Q: What does r2SCAN give for EuBeSi in P63/mmc?
A: The crystal density is 5.33 g/cm3, the cohesive energy per atom is 4.01 eV atom⁻¹ and the DOS at the Fermi level is 0.84 per eV per atom.

Q: What does PBE give for U5IrTe3 in P63/mcm, hexagonal?
A: The crystal density is 13.30 g/cm3, the ΔE vs. competing phases is 135 meV per atom, the cohesive energy per atom is 5.45 eV atom⁻¹ and the DOS at the Fermi level is 2.51 per eV per atom.

Task: estimate the r2SCAN result for OsP3 in Pnma, orthorhombic.
Answer: crystal density 7.44 g/cm3, ΔE vs. competing phases 129 meV per atom, cohesive energy per atom 4.98 eV atom⁻¹ and DOS at the Fermi level 0.09 per eV per atom

Q: What does PBEsol give for the (1 0 0) surface plane of Cu4Al3 in C2/m, monoclinic (4.2-Å-thick slab)?
A: The mean nearest-neighbor separation is 2.459 Å, the height difference between the highest and lowest nuclei in the film is 3.097 Å and the min. internuclear distance is 2.451 Å.

Task: estimate the VASP (PBEsol with hybrid band edges) result for a 4H-SiC sample with 10^17.9 aluminum impurity atoms per cubic centimeter, grown at an anion share of 1 and a temperature of 2100 °C.
Answer: log₁₀ of the valence-band hole concentration in cm⁻³ 15.80, log10(compensating charge concentration [cm^-3]) 14.71 and chemical potential excess over saturation -1.69 eV

Task: estimate the PBEsol result for the (11-20) surface plane of CuPt-ordered InGaSb2 in R3m, rhombohedral (8.9-Å-thick slab).
Answer: mean nearest-neighbor separation 2.689 Å, height difference between the highest and lowest nuclei in the film 7.647 Å and min. internuclear distance 2.638 Å

Task: estimate the r2SCAN result for TiSiO4 in I-4m2 (remark: doubtful: the cell's symmetry or starting geometry may have kept it from a lower structure).
Answer: harmonic mean of the directional hole effective masses 1.651 m0

Task: estimate the HSE06@PBE result for NaBaBi in P-62m (+1.5% biaxial strain in the (0001) plane).
Answer: theoretical min. direct gap 0.816 eV

Q: What does r2SCAN give for NaMgAlO3 in C2/m, monoclinic?
A: The theoretical energy band gap is 5.65 eV.

Task: estimate the PBE result for a neutral F interstitial in Bi2FeAlO6 in R3 (30-atom cell).
Answer: largest displacement of a host atom 1.248 Å

Q: What does r2SCAN give for TiP2S6 in R3, rhombohedral?
A: The magnetization M is 0.00 μ_B/atom.

Task: estimate the DD-r2SCANH with spin-orbit coupling result for Sr3Be4N4Te in P4/nbm, tetragonal.
Answer: theoretical energy band gap 2.62 eV

Task: estimate the r2SCAN result for RbBiHf2O6 in R3.
Answer: crystal density 8.55 g/cm3, ΔE vs. competing phases 19 meV per atom and cohesive energy per atom 6.13 eV atom⁻¹

Task: estimate the r2SCAN+rVV10 result for calcium imide (CaNH) in R3m, rhombohedral.
Answer: theoretical energy band gap 2.22 eV

Task: estimate the r2SCAN result for CaPtH2 in P4/mmm.
Answer: crystal density 8.21 g/cm3 and DOS at the Fermi level 0.23 per eV per atom

Task: estimate the PBEsol result for sodium thioarsenate (Na3AsS4) in Pmn21, orthorhombic.
Answer: magnetization M 0.00 μ_B/atom

Q: What does r2SCAN give for anti-Ruddlesden-Popper Sr4Sb2O in I4/mmm, tetragonal?
A: The electron effective mass for density of states calculations is 0.32 m0, the minimum directional electron effective mass is 0.20 m0, the m*e along the heaviest axis is 0.89 m0, the energy separation to the next conduction band at the CBM is 0.48 eV, the hole density-of-states effective mass is 1.04 m0 and the hole effective mass in the lightest direction is 0.37 m0.

Task: estimate the r2SCAN result for LiMnF4 in I41md, tetragonal.
Answer: maximum local magnetic moment 3.25 μB, magnetization 0.70 T and energy by which FM order is favored over the best competing order 4.1 meV per magnetic atom

Task: estimate the rigid-ion Morse (force field) result for magnesium metasilicate ilmenite.
Answer: volume 9.3 Å³ per atom
In the lab, it shows a volume of 8.75 Å³/atom (diffraction).

Q: What does r2SCAN+rVV10 give for MoSeTe in P-6m2, hexagonal (ε_biax = +1% in the (0001) plane)?
A: The theoretical min. direct gap is 0.607 eV.

Q: What does PET-MAD-S 1.6 (machine-learned potential) give for antifluorite lithium sulfide (remark: without LO-TO splitting)?
A: The highest phonon wavenumber at q = 0 (without LO–TO splitting) is 373 cm-1.
As measured, it has a highest zone-centre phonon of 373 cm⁻¹ (powder, Raman spectroscopy).

Q: What does r2SCAN give for silver orthovanadate (Ag3VO4) in P-43n, cubic?
A: The crystal density is 6.41 g/cm3, the ΔE vs. competing phases is 33 meV per atom and the cohesive energy per atom is 4.31 eV atom⁻¹.

Q: What does PBE give for NbTc2Si in Fm-3m, cubic?
A: The enthalpy of formation is -0.43 eV atom⁻¹.

Q: What does spin-polarised G₀W₀@r2SCAN (with PBEsol+U's spin-orbit coupling added) give for CdMnO2 in P4/mmm, tetragonal (start: r²SCAN)?
A: The Eg (r²SCAN+G₀W₀+SOC) is 1.55 eV, the conduction band edge spin splitting (r2SCAN+G0W0 with SOC) is 0.00 eV and the spin-orbit-corrected offset of the lowest empty d level above EC in single-shot GW starting from r2SCAN is 3.37 eV.